Calculated properties

perovskite BiRhO3
functional: GW (G0W0@r2SCAN)
calculated electronic band gap: 1.22 eV
observed: band gap 1.3 eV (powder, diffuse reflectance)

Ca3BiI3 [Pm-3m, No. 221]
functional: r2SCAN+rVV10
average electron effective mass: 0.45 m₀

Tl2NiCl3F [Immm, No. 71]
functional: r2SCAN+U
energy above the ground-state hull: 30 meV/atom
density: 5.95 g cm⁻³
formation energy with SOC: -1.308 eV atom⁻¹

ThTl3 [Pm-3m, No. 221]
functional: r2SCAN
logarithmic average phonon frequency ω_log in r2SCAN: 7.6 meV
intrinsic London penetration depth calculated with r²SCAN: 36 nm
coherence length ξ of the defect-free superconductor calculated with the r2SCAN functional: 2742 nm
λep⟨(ħω)²⟩: 33 meV²

TlYS2 [R-3m]
functional: r2SCAN+rVV10
C11: 96.4 GPa
C12: 27.4 GPa
C13: 33.6 GPa
C33: 91.2 GPa
C44: 30.5 GPa
C14: 11.5 GPa

Ag5Au6In [Immm, No. 71]
functional: r2SCAN
interband contribution to ε2 at 0.5 eV: 52
interband contribution to ε2 at 0.75 eV: 25
interband contribution to ε2 at 1 eV: 11
interband contribution to ε2 at 1.25 eV: 6.9
interband contribution to ε2 at 1.5 eV: 4.3
interband contribution to ε2 at 2 eV: 3.7

ScZr2NiAg2Al3 [Amm2]
functional: r2SCAN
interband contribution to ε2 at 3 eV: 13
interband contribution to ε2 at 5 eV: 9.4

BaMg2Bi2(0001) on top of hexagonal BN(0001)
functional: r2SCAN+rVV10
separation work: 0.306 J m-2
shortest film–substrate distance: 3.17 angstrom
interfacial dipole: 0.752 eV

CsTmMnTe3 [Cmcm, No. 63]
functional: r2SCAN+rVV10
⟨V_Bader⟩(Cs): 39.0 Å3
⟨V_Bader⟩(Tm): 16.4 Å3
⟨V_Bader⟩(Mn): 15.8 Å3
⟨V_Bader⟩(Te): 47.0 Å3

BaLa2Ir [R-3m, No. 166], biaxial ε∥ = +1%, (0001) plane
functional: AM05
density of states within about 0.2 eV of the Fermi energy: 0.901 states/eV per atom

CsRb4NaBi2 [P-6m2, No. 187]
functional: r2SCAN+rVV10
wavelength at the reflectance minimum: 510 nm
R at the reflectance dip: 21 %

SmZn3P3 [P63/mmc]
functional: r2SCAN shifted to the HSE06 gap
remark: 4f levels left out
calculated excess of the optical onset over the energy gap: 1.38 eV
photon energy at which the direct absorption coefficient reaches 10 μm⁻¹: 2.14 eV
direct absorption coefficient at 589 nm: 7.7 per μm
theoretical maximum power conversion efficiency of a 0.5 μm thick solar cell from direct absorption: 4.2 %